Calculated properties

Compound & Space group & System & Theory & Remark & Result & observed \\
\hline
TaRu3B & Pm-3m & neutral Ta-on-Ru antisite, 35-atom cell, from the pure elements & PET-OMAD-S (machine-learned potential) & - & formation enthalpy 1.3 eV & - \\
Al2AsSb & P-4m2 & -1.2% biaxial strain in the (001) plane & r²SCAN & - & volume per atom 26 A^3/atom & - \\
orthorhombic Ti$_2$AlSn$_3$ & Amm2, no. 38 & - & r²SCAN & - & ω$_p$ 2.84 eV; √⟨v_F²⟩ 3.95 ×10⁵ m/s; ρλ 26.5 ×10⁻¹⁶ Ω m²; lowest free-carrier plasma energy 2.21 eV; largest principal value of ω$_p$ 3.70 eV; ρλ along the most favorable axis 17.0 ×10⁻¹⁶ Ω m² & - \\
cubic V$_6$NiGa & Pm-3, no. 200 & - & r²SCAN & - & L* value 85; CIELAB a* (+ red, − green) -1; colour coordinate b* 6; C* value in CIELAB color space 6 & - \\
Cr4GeTe8 & F-43m & - & r²SCAN+rVV10 & - & normalized volume derivative of the magnetic moment, (V/M)(dM/dV) 0.61; hydrostatic bulk modulus 41.2 GPa & - \\
rhombohedral TlZnF$_6$ & R-3, no. 148 & - & r²SCAN & - & Zn-site μ$_{spin}$ magnitude (incl. SOC) 0.25 μB; net spin magnetisation including spin-orbit coupling 1.00 μB per formula unit & - \\
orthorhombic YCoAl$_4$ & Pmma, no. 51 & - & r²SCAN & - & G 77.5 GPa; Young's modulus E 186 GPa; Poisson ratio (ν) 0.20; mass density 4.20 g cm⁻³; hydrostatic bulk modulus 104 GPa; universal anisotropic index 0.22 & - \\
amorphous Si50Mg27Al23 oxide & - & - & r²SCAN+rVV10 & a learned potential made the glass; this method failed its lab check; its conductivities tend to be low & AF thermal conductivity at 600 K 1.27 W m⁻¹ K⁻¹ & - \\
orthorhombic Ba$_4$AlNbO$_8$ & Cmmm, no. 65 & - & r²SCAN & - & bulk-to-shear modulus ratio 2.08; speed of sound (longitudinal) 5.41 km s⁻¹; sound velocity v$_T$ (shear mode) 2.93 km s⁻¹; average sound velocity 3.27 km s⁻¹; Debye characteristic temperature 392 K; minimum lattice thermal conductivity 1.0 W m⁻¹ K⁻¹ & - \\
cubic NiRh$_2$Te$_4$ & Fd-3m, no. 227 & - & r²SCAN & - & DOS(E$_F$) 0.34 per eV per atom & - \\
trigonal NaCuCdS$_2$ & P3m1, no. 156 & pressurized to 3 GPa & GGA-PBEsol & doubtful: the gap is so narrow that the bands may be inverted & average electron effective mass 0.12 m_e & - \\
Mg3SnSeTe3 & R3m & - & optB88-vdW & doubtful: it includes the strain energy of another functional's geometry & E$_{form}$ -0.8 eV/atom & - \\
tetragonal Ti$_5$WSn$_2$ & I4/mmm, no. 139 & - & r²SCAN & - & electric field gradient (EFG) V$_{zz}$ at tungsten nuclei 24.1 ×10²¹ V/m²; quadrupole asymmetry parameter for tungsten 0.00; electric field gradient (EFG) V$_{zz}$ at tin nuclei -8.06 ×10²¹ V/m²; quadrupole asymmetry parameter for tin 0.00 & - \\
orthorhombic CdGa$_2$Sb$_2$Te & Imm2, no. 44 & - & r²SCAN & - & mass density 5.59 g cm⁻³; E$_{compound}$ − E$_{competing}$ phases 44 meV/atom & - \\
amorphous Bi59Nb41 oxide & - & - & r²SCAN with HSE06's shift & a learned potential made the glass & computed Tauc-plot optical bandgap 3.833 eV; index of refraction at 633 nm 2.259 & - \\
orthorhombic YSeS & Immm, no. 71 & p-type conduction & HSE06+SOC & - & maximum power factor divided by relaxation time at 300 K 11 ×10¹⁰ W/(m K² s); maximum power factor divided by relaxation time at 600 K 26 ×10¹⁰ W/(m K² s); maximum power factor divided by relaxation time at 900 K 40 ×10¹⁰ W/(m K² s) & - \\
tetragonal Mn$_2$PdAuSb$_2$ & P-4m2, no. 115 & - & PBEsol+DMFT & - & largest lasting magnetic moment of any d shell in the paramagnetic regime 4.010 μB; largest instantaneous d-shell magnetic moment 4.085 μB & - \\
orthorhombic BaZn$_3$O$_4$ & Cmmm, no. 65 & - & HSE12s & - & computed lowest direct bandgap 2.067 eV & - \\
alpha-lithium oxide & - & 600 K & r²SCAN & - & median mean free path of heat-carrying phonons 3.6 nm; median group velocity v$_g$ of the heat carriers 5.6 km s⁻¹; median lifetime of heat-carrying phonons 0.64 ps & - \\
tetragonal Rb$_3$MgH$_5$ & I4/mcm, no. 140 & p-type conduction & HSE06+SOC & - & Seebeck coefficient (1e+18 cm⁻³ doping, 300 K) 522 μV K⁻¹; Seebeck coefficient (1e+19 cm⁻³ doping, 300 K) 326 μV K⁻¹; Seebeck coefficient (1e+20 cm⁻³ doping, 300 K) 147 μV K⁻¹; Seebeck coefficient (1e+21 cm⁻³ doping, 300 K) 44 μV K⁻¹ & - \\
monoclinic Ca$_8$In$_2$Ga & C2/m, no. 12 & - & r²SCAN & - & μ_0M_s 0.029 T; spin polarization P at the Fermi energy 65 % & - \\
Pb6SiO8 & F-43m & - & r²SCAN+rVV10 & - & E$_{form}$ -1.6 eV/atom & - \\
GaCl3 & C2/m & - & vdW-DF2 & - & volume per atom 31 A^3/atom & volume 29.31 Å³/atom (diffraction) \\
orthorhombic Pb$_2$HgCl$_6$ & Pnnm, no. 58 & - & r²SCAN+rVV10 & - & energy above the hull (EAH) 74 meV/atom; cohesive energy of the solid 2.83 eV/atom; mass density 5.01 g cm⁻³; formation energy per atom including spin-orbit coupling -1.109 eV/atom & - \\